First-principles data

1. Sn₂NiU (#129): DFT (PBEsol) (remark: not the ground state) computed bandgap 0.00 eV
2. PtHf₃Se₈ (#164), -1.5% (0001) biaxial strain: rev-vdW-DF2 computed bandgap 0.15 eV
3. CuTl₂RbBr₅ (#108): r²SCAN+U+rVV10 computed bandgap 0.00 eV
4. selenium (#20), +1% strain applied along the [100] axis: HSE06+D3(BJ) computed bandgap 1.65 eV [expt.: unstrained Se (P3121): band gap 1.8 eV (0 K)]
5. ordered Ba₀.₅Sr₀.₅Al₂O₄ (#1): DD-RSH-CAM computed bandgap 8.21 eV
6. SnNa₅As₃ (#14): HSE06 hybrid DFT computed bandgap 1.13 eV
7. K₂CsAs (#225): LDA+SOC computed bandgap 0.55 eV
8. Al₂NbTi (#225), constrained to the TiNbRu₂ lattice: WC+SOC computed bandgap 0.00 eV
9. GaYI (#164): r²SCAN+D3(BJ) computed bandgap 0.00 eV
10. Cu₄CaGe (#216): r2SCAN meta-GGA computed bandgap 0.11 eV
11. zinc cyanamide (#166): HSE06 hybrid DFT computed bandgap 3.43 eV [expt.: ZnCN2 (I-42d): band gap 4.32 eV (indirect gap)]
12. SbP3 (R3): GW (G0W0 from PBEsol) computed bandgap 1.17 eV
13. BaMgS₂O₈ (#148): HSE06 hybrid DFT computed bandgap 8.16 eV
14. Co₇Ti₂, thin (001)-oriented layer, ~12 Å thick, outermost Co replaced by Ir: r2SCAN meta-GGA (remark: doubtful) computed bandgap 0.00 eV
15. CrPd₂Se₆ (#12): HSE06 hybrid DFT computed bandgap 0.00 eV
16. TiMgN₂ (#166): r2SCAN meta-GGA computed bandgap 0.64 eV
17. PtSr₂P (#11): r²SCAN+rVV10 computed bandgap 0.00 eV
18. Zr₄GeP₂ (#63): r2SCAN meta-GGA computed bandgap 0.00 eV
19. CrAg₇F₁₂ (#148): HSE06 hybrid DFT computed bandgap 0.00 eV
20. FeZrHf₂ (#36): DFT (PBEsol) computed bandgap 0.00 eV
21. PdTlTeO₆ (#163): HSE06 hybrid DFT computed bandgap 0.00 eV
22. ordered In₀.₂₅Al₀.₇₅P (#115): GW (G0W0 from HSE06) computed bandgap 2.53 eV
23. SnZnOs₄Ta₂ (#123): HSE06 hybrid DFT computed bandgap 0.00 eV
24. IrAsTe (#198): DD-r²SCANH with spin-orbit coupling computed bandgap 1.28 eV
25. CrY₂N (#166), +3% (0001) biaxial strain: PBEsol+DMFT computed bandgap 0.00 eV
26. Na2PtS3 (C2/m): r2SCAN meta-GGA computed bandgap 1.30 eV
27. AuPdPtHf (#119): HSE06 hybrid DFT computed bandgap 0.00 eV
28. Mn2O(PO4) (C2/c): HSE06 hybrid DFT computed bandgap 1.69 eV
29. Cs₂PtI₆O₁₈ (#148): HSE06 hybrid DFT computed bandgap 4.04 eV
30. Pt₃Sb₂ (#164): HSE06 hybrid DFT computed bandgap 0.00 eV
31. Tm₂O₂Te (#164): HSE06 hybrid DFT (remark: doubtful: the run may have ended in a false, metastable or unconverged electronic or spin state) computed bandgap 0.00 eV
32. Cs2PdS2 (Cmc21): evGW0@r²SCAN computed bandgap 2.72 eV